DFT results

When Nb5Se2 (space group I4/mmm) is calculated with r2SCAN meta-GGA, the volume is 19 Å³/atom.
We ran PET-OMAD-S (machine-learned potential) on 2H-AgCoO2 (space group P63/mmc) and found that its volume is 11 Å³/atom.
When uranyl selenite (UO2(SeO3)) (space group P21/m) is calculated with HSE06+D3, the volume is 15 Å³/atom. Experimentally, it has a volume of 15.22 Å³/atom (diffraction).
When half-Heusler BiCuMg is calculated with DFT-LDA, the volume is 20 Å³/atom.
We ran r2SCAN+rVV10 on GeS (space group P213) and found that its volume is 22 Å³/atom. Measurements on GeS (Pnma) find a volume of 20.48 Å³/atom (diffraction).
When Br6CaRb4 (space group R-3c) is calculated with r2SCAN+rVV10, the volume is 37 Å³/atom.
We ran r2SCAN+rVV10 on CaHgO2 (space group R-3m) and found that its volume is 17 Å³/atom.
When Ca3SbN (space group P63/mmc) is calculated with HSE06 hybrid DFT, the volume is 23 Å³/atom. Experiment gives Ca3SbN (Pm-3m) a volume of 22.87 Å³/atom (diffraction).
When BiLaRh (space group F-43m) is calculated with r2SCAN+rVV10, the volume is 26 Å³/atom.
When AlBN2 (space group P3m1) (-2.25% uniaxial strain along [1-100]) is calculated with PBE+D4, the volume is 8 Å³/atom.
When BrClH2Sr2 (space group P4mm) is calculated with rev-vdW-DF2, the volume is 21 Å³/atom.
When Bi2O6Te (space group Cmce) is calculated with r2SCAN+D4, the volume is 13 Å³/atom.